crystal; space group; case; functional; remark; result; experimental value
ZnCo₆P₄; P-6m2, hexagonal; -; r2SCAN; -; "G-modulus 82.3 GPa; Young's modulus of elasticity 219 GPa; Poisson's ratio 0.33; theoretical density 7.41 g/cm^3; hydrostatic bulk modulus 219 GPa; universal anisotropy factor AU 0.26"; -
Au₂PdMg; P4/mmm, tetragonal; -; r2SCAN; -; "volume-specific absorption cross-section σ_abs/V of a small sphere in H₂O (400–700 nm) 20 μm²/μm³; volume-specific absorption cross-section σ_abs/V of a small sphere in H₂O (700–1350 nm) 3.9 μm²/μm³"; -
Al₅C₃N; P6₃/mmc, hexagonal; -; r²SCAN + spin-orbit coupling; -; Seebeck coefficient along a at zero doping and T = 900 K -709 uV/K; -
BaFeRhO6; P312; at 1.5 GPa; PBEsol; doubtful; bulk modulus B 106 GPa; -
La₂SbS₅; Aea2, orthorhombic; -; r2SCAN; -; magnetic moment per atom 0.00 μB per atom; -
GdCa₃NP₂; Immm, orthorhombic; -; MACE-MPA-0 (machine-learned potential); -; lowest ω_opt(Γ) (< 0 if imaginary) 77.88 1/cm; -
Na2InNpSe4; P2/m; -; r²SCAN+rVV10; -; Np magnetic moment 3.65 μB; -
Au₄Mg₇Ca₃; C2/m, monoclinic; -; r2SCAN; -; "mean atoms-in-molecules (AIM) basin volume for Ca 15.3 Å³; mean atoms-in-molecules (AIM) basin volume for Mg 10.8 Å³; mean atoms-in-molecules (AIM) basin volume for Au 49.5 Å³"; -
In₄RhYb; Pmma, orthorhombic; -; r2SCAN; metallic, and in good metals electrons carry most of the heat; "B/G 1.94; longitudinal wave velocity 3.71 km/s; transverse speed of sound 2.05 km/s; average sound speed v_avg 2.28 km/s; θD 240 K; minimum lattice thermal conductivity κ_min 0.54 W/mK"; -
CoNa₂GeO₄; Pc, monoclinic; -; r²SCAN+U; -; magnetic moment per atom 0.38 μB per atom; -
MnBa₂O₃; P-3m1, trigonal; at 4 GPa; PET-OMat-S (machine-learned potential); -; average volume per atom 17.2 Å³ per atom; MnBa2O3 (Cc) at ambient pressure: volume 17.88 Å³/atom (diffraction)
C15 Al₂Lu; -; -; BEEF-vdW; -; formation energy from the elements -0.48 eV per atom; -
VAgF₆; C2/m, monoclinic; electrons as charge carriers; HSE06 + spin-orbit coupling; The electrons are so heavy that they may hop rather than move in bands, which the calculation assumes; "peak thermoelectric power factor per relaxation time at 300 K 9.2 ×10¹⁰ W/(m K² s); peak thermoelectric power factor per relaxation time at 600 K 8.2 ×10¹⁰ W/(m K² s); peak thermoelectric power factor per relaxation time at 900 K 6.2 ×10¹⁰ W/(m K² s)"; -
Cu₂SiS₃; Cmc2₁, orthorhombic; -; r²SCAN + spin-orbit coupling; -; "intrinsic electrical conductivity in the a direction divided by the relaxation time at 900 K 0.00089 ×10¹⁸ per Ω m s; intrinsic σ/τ along b at 900 K 0.00069 ×10¹⁸ per Ω m s; σc/τ (undoped, 900 K) 0.0011 ×10¹⁸ per Ω m s"; -
Al₉Zr₁₀C₁₆; P6₃/mmc, hexagonal; gap: HSE06; Meep, on r²SCAN; -; "mask ΔBF between two pitches 5.5 nm; dense L/S contrast of the mask 98.0 %"; -
Bi₃SbS₃; P2₁/m, monoclinic; (100)-plane biaxial strain: -1%; r2SCAN; -; average volume per atom 31.2 Å³ per atom; -